First-principles data

With r2SCAN+rVV10, we obtain for RbAuI3 (C2/m) a calculated band gap of 0.58 eV. Experiment gives it a band gap of 1.11 eV (distorted double perovskite, monoclinic, powder absorption spectroscopy).

With r2SCAN+rVV10, we obtain for a-Se-Te-Si (27 at.% Te and 21 at.% Si, balance Se) (remark: a learned potential made the glass) a density of 4.16 g/cm³.